- Rb2GeTe2Se in C2/m, no. 12: r²SCAN+rVV10 formation energy per atom -0.84 eV atom⁻¹
- Y(SeO3)F in P2_1/m, no. 11, electrons: r²SCAN + spin-orbit coupling peak τ-scaled power factor σS²/τ at 300 K 7.0 ×10¹⁰ W/(m K² s), peak τ-scaled power factor σS²/τ at 600 K 18 ×10¹⁰ W/(m K² s), peak τ-scaled power factor σS²/τ at 900 K 29 ×10¹⁰ W/(m K² s)
- LaSbO4 in P21/c: HSE06 hybrid DFT calculated bandgap 4.05 eV
- Tl(0001) on SiO2(101) (α-cristobalite structure): r²SCAN+rVV10 equilibrium interfacial distance d_0 2.82 Å
- La6SnGe2Te3 in C2/m, no. 12: r²SCAN+rVV10 electric field gradient (EFG) V_zz at tin nuclei -2.93 ×10²¹ V/m², tin electric field gradient (EFG) asymmetry parameter 0.91, electric field gradient (EFG) V_zz at germanium nuclei 1.17 ×10²¹ V/m², germanium electric field gradient (EFG) asymmetry parameter 0.15, size of the Ge NMR quadrupolar coupling C_Q 5.56 MHz, maximum germanium nuclear quadrupole resonance (NQR) frequency 0.925 MHz
- YCu2Zn2 in I4/mmm: r2SCAN meta-GGA plasma frequency ω_p 6.71 eV, r.m.s. Fermi speed 7.76 ×10⁵ m/s, interconnect figure of merit ρλ 8.76 ×10⁻¹⁶ Ω m², minimum plasma energy ħω_p 6.04 eV, largest principal value of ω_p 7.02 eV, electrical resistivity times electron mean free path (ρ·λ) for transport along the best axis 7.84 ×10⁻¹⁶ Ω m²
- BaPd5P3 in Cmcm, (112) surface: r2SCAN meta-GGA E_surf 0.95 J/m2
- ScInS2 in P6_3/mmc, no. 194, -4.5% biaxial strain in the (0001) plane, other dimensions held: r²SCANh ΔE vs. the undeformed cell 39.42 meV per atom, mean biaxial stress (tension positive) -6.818 GPa
- CaRhZnGa2 in I-4m2: r2SCAN meta-GGA interband part of Im ε(ω) at a photon energy of 0.5 eV 113, interband part of Im ε(ω) at a photon energy of 0.75 eV 49, interband part of Im ε(ω) at a photon energy of 1 eV 28, interband part of Im ε(ω) at a photon energy of 1.25 eV 16, interband part of Im ε(ω) at a photon energy of 1.5 eV 13, interband part of Im ε(ω) at a photon energy of 2 eV 9.9
- La7Mo7O30 in R-3, no. 148, at 300 K: r²SCAN+U 50% thermal conductivity accumulation frequency 41 1/cm, 90% thermal conductivity accumulation frequency 154 1/cm
- Ag4ZnAl7 in P-3m1, no. 164: r2SCAN meta-GGA (remark: metallic, and in good metals electrons carry most of the heat) bulk/shear modulus ratio 2.57, longitudinal sound velocity v_L 5.04 km s⁻¹, shear-wave speed c_s 2.55 km s⁻¹, v_m 2.86 km s⁻¹, Debye temperature (Θ_D) 336 K, minimum lattice thermal conductivity 0.88 W/m-K
- fcc copper, -1.5% uniaxial strain along [001]: WC DOS near E_F (about ±0.2 eV) 0.291 states/eV per atom, Fermi velocity averaged over the Fermi surface 11.18 10⁵ m/s
- TlBiTe2 (0001)/InSe (0001) (P-6m2): r²SCAN+rVV10 ideal work of separation (W_sep) 0.184 J/m2, minimum interfacial distance 3.25 Å, interface dipole barrier -0.207 eV
- Hf3Ni2Cu3 in P-62m: r2SCAN meta-GGA electric field gradient (EFG) V_zz at hafnium nuclei 15.6 ×10²¹ V/m², hafnium electric field gradient (EFG) asymmetry parameter 0.45, size of the Hf NMR quadrupolar coupling C_Q 1274 MHz, maximum hafnium nuclear quadrupole resonance (NQR) frequency 267 MHz, electric field gradient (EFG) V_zz at nickel nuclei 6.01 ×10²¹ V/m², nickel electric field gradient (EFG) asymmetry parameter 0.00
- BaMg30NiO32 in P4/mmm, no. 123: r²SCAN+U shifted to the HSE06 gap photon energy at which the direct absorption coefficient reaches 1 μm⁻¹ 5.28 eV, calculated absorption threshold measured from the band-gap energy 0.56 eV, photon energy at which the direct absorption coefficient reaches 10 μm⁻¹ 6.61 eV, direct absorption coefficient at 589 nm 0.00 per μm, theoretical maximum power conversion efficiency of a 0.5 μm thick solar cell from direct absorption 0.0 %
- α-In2Se3 monolayer (tetrahedral In down) in contact with Ag (100): r²SCAN+rVV10 energy per unit area to separate the interface into unrelaxed slabs 0.553 J/m2, monolayer–substrate separation 2.66 Å, work function Φ of the contact 4.30 eV, ΔE_vac on adding the sheet 1.14 eV
- B_Ge or B_Si substitutional defect at the CoSi2(001)/Si0.5Ge0.5(001) interface, 1.62×10¹⁴ per cm²: HSE06 hybrid DFT (remark: another sort of site lies lower; the contact is strongly strained; an idealized interface; the same calculation in r2SCAN failed its lab check) segregation energy from bulk Si0.5Ge0.5 -0.97 eV, segregation energy from bulk CoSi2 -1.73 eV, ΔE for solute transfer (bulk Si0.5Ge0.5 → bulk CoSi2) 0.76 eV
- CrWO4 in Cmmm, no. 65: r²SCAN+U percent a-axis strain at 1% volumetric strain 0.35, percent change in lattice parameter b per 1% change in volume 0.43, relative change in cell parameter c (%) for a relative volume change of 1% 0.22
- a-Ge0.21As0.14Sb0.27S0.38: r²SCAN+rVV10 (remark: a learned potential made the glass; this method failed its lab check; its conductivities tend to be low) thermal conductivity at 600 K from Allen-Feldman theory 0.179 W/m-K
- Li2FeBr4 in Cmmm: r²SCAN+U effective electron mass in the c direction 7.2 mₑ, electron effective mass along a 18 mₑ
- ZrGe2 in P6222: HSE06 hybrid DFT volume 17.9 Å3/atom [experiment: ZrGe2 (Cmcm): volume 17.78 Å³/atom (diffraction)]
- gamma-lithium orthothiophosphate, (110) surface plane: r²SCAN+rVV10 surface χ (semilocal DFT) 2.89 eV, surface semilocal ionization energy 6.00 eV
- Ca2Pd3Bi in R-3m: r2SCAN meta-GGA shear modulus G 29.6 GPa, modulus of elasticity 79.6 GPa, transverse contraction ratio 0.34, ρ_calc 7.97 g/cc, K 83.8 GPa, A^U 0.63
- Ruddlesden-Popper Ba2ZrO4 in I4/mmm: r2SCAN meta-GGA dimensionless Fröhlich hole–LO-phonon coupling strength 4.6, electron Fröhlich coupling constant 2.8